At the r²SCAN+rVV10 level, C$_4$H$_2$O$_4$ (space group P2$_1$/m, monoclinic) shows a computed direct band gap of 3.22 eV.
At the DFT (PBE) level, ScZr$_3$Si$_4$ (space group Imm2, orthorhombic) shows a lattice parameter a of 3.799 Å, a b of 7.500 Å, a length of lattice vector c of 9.963 Å, a ρ of 5.042 g/cm³, an average nearest-neighbor distance ⟨d$_{NN}$⟩ of 2.599 Å and an average distance from Sc to its 7 nearest neighbors of 2.801 Å.
At the DFT (PBEsol) level, the (10$\bar{1}$0) surface plane of Mo$_3$CrN$_4$ (space group P$\bar{3}$m1, trigonal) (12.2 Å thick layer) (remark: doubtful) shows a surface formation energy of 2.29 J m-2.
According to DFT (PBEsol), TiSnGeSiO8 (space group P1) has a volume per atom of 18.7 Å³ per atom.
According to r2SCAN meta-GGA, KFe2Ni2As4 (space group Pmma) has a largest local moment of 2.77 Bohr magnetons, a J$_s$ of 0.00 T, a magnitude of the spin polarization at the Fermi level of 0.0 % and a ferromagnetic stabilization energy relative to the lowest competing magnetic order of -291 meV per magnetic atom.
According to EAM (force field), L12 Pd$_3$Pb has a volume per atom of 18.2 Å³ per atom. When Pd3Pb (Pm-3m) is measured, the volume is 16.16 Å³/atom (diffraction).
According to rev-vdW-DF2, the point defect V$_\text{Bi}^{×}$ (site 2 of 2) in GeBi$_4$Te$_7$ (space group P$\bar{3}$m1, trigonal) (36-atom supercell) (remark: doubtful: the moment doesn't fit the electron count, so bands are partly filled on this k-mesh) has a total spin moment per cell of 1.378 Bohr magnetons and a largest on-site spin moment of 0.169 Bohr magnetons.
According to r2SCAN meta-GGA, Ni$_3$RhGa$_3$Ge (space group R3, rhombohedral) has a volume per atom of 12.8 Å³ per atom.
At the PET-OMAD-S (machine-learned potential) level, MgZn$_2$SSe$_2$ (space group I$\bar{4}$m2, tetragonal) shows a bulk modulus of 60 GPa.
According to r2SCAN meta-GGA, Pd$_2$PtAg (space group P4/mmm, tetragonal) has a volume per atom of 15.5 Å³ per atom.
According to r²SCAN+U, dolomite-type TmCr(BO$_3$)$_2$ has a ρ of 5.66 g/cm³ and a decomposition energy (negative if stable) of 14 meV atom⁻¹.
According to DFT (PBEsol), PdAsS (space group P2$_1$3, cubic) has a volume per atom of 17.3 Å³ per atom. When PdAsS (P213) is measured, the volume is 17.56 Å³/atom (diffraction).
According to r²SCAN+U, Na$_3$FeOCl$_4$ (space group P2$_1$/m, monoclinic) has a largest local moment of 3.85 Bohr magnetons, a J$_s$ of 0.00 T and a ferromagnetic stabilization energy relative to the lowest competing magnetic order of -106 meV per magnetic atom.
At the r²SCAN+rVV10 level, thallium tin trichloride (TlSnCl$_3$) (space group Pnma, orthorhombic) shows a volume per atom of 29.8 Å³ per atom.
At the DFT (PBE) level, NdMg$_3$ (space group R$\bar{3}$m, rhombohedral) shows a ρ of 3.39 g/cm³, a decomposition energy (negative if stable) of 44 meV atom⁻¹ and a density of states at the Fermi level of 1.07 per eV per atom.
According to r²SCAN+rVV10, Cr3TeBr7 (space group P3m1) has a ρ of 4.77 g/cm³, a decomposition energy (negative if stable) of 12 meV atom⁻¹ and a cohesive energy of the solid of 3.17 eV atom⁻¹.
At the DFT (PBEsol) level, ordered Ta$_{0.5}$Nb$_{0.5}$N (space group P$\bar{3}$m1, trigonal) shows a frequency of the lowest Γ-point optical mode (negative values denote imaginary frequencies) of 104.4 cm-1, a phonon-limited basal-plane resistivity at 300 K of 19.94 μΩ cm, a phonon contribution to the c-axis resistivity at 300 K of 16.62 μΩ cm, an electron-phonon coupling constant λ of 0.191 and a 300 K electron mean free path of 13.93 nm.
According to PET-OMAD-S (machine-learned potential), BaSrCd$_4$As$_4$ (space group C2/m, monoclinic) has a formation energy from the elements of -0.62 eV atom⁻¹.
According to r²SCAN+rVV10, from the optical spectrum, MgCd (space group Pm-3m) has a free-carrier plasma frequency ω$_p$ of 8.54 eV.
At the MACE-MPA-0+D3(BJ) (machine-learned potential) level, wurtzite boron phosphide (space group P6$_3$mc, hexagonal) (under biaxial strain of +0.8% in the (11$\bar{2}$0) plane) shows a volume per atom of 11.6 Å³ per atom. As measured, unstrained BP (F-43m) has a volume of 11.77 Å³/atom (diffraction).
According to G0W0 with spin-orbit coupling, tetragonal Rb2PtCl2F4 (space group I4/mmm) has a computed energy gap of 4.78 eV.
According to DFT (PBEsol), ferroelectric LiNbO3 (space group R3c) has an elastic constant C$_{13}$ of 71.54 GPa, an elastic constant C$_{33}$ of 237.2 GPa, an elastic constant C$_{44}$ of 61.67 GPa, a polycrystalline Poisson's ratio ν (Hill average) of 0.258, an isotropic aggregate V$_P$ of 6.637 km/s and a speed of sound (shear waves, polycrystal) of 3.792 km/s. Experiment gives it a C13 of 75 GPa (single crystal, constant field), a C33 of 242 GPa (single crystal, 298 K), a C44 of 60 GPa (trigonal, 298 K), a Poisson's ratio of 0.25, a longitudinal speed of sound of 6.57 km/s (acoustic velocity for backward Brillouin scattering) and a transverse speed of sound of 3.777 km/s (trigonal, single crystal, 293 K, Hill average of single-crystal constants, adiabatic, resonance).
According to DD-r²SCANH with spin-orbit coupling, NaHSe (space group Cc) has a bandgap difference (lowest direct − fundamental, DD-r2SCANH) of 0.00 eV.
According to HSE06 with spin-orbit coupling, SrPo (space group Fm-3m) has an offset of the lowest direct bandgap above the fundamental bandgap (HSE06 hybrid functional with spin–orbit interaction) of 0.21 eV and a decrease in the HSE06 bandgap on including SOC of 0.84 eV.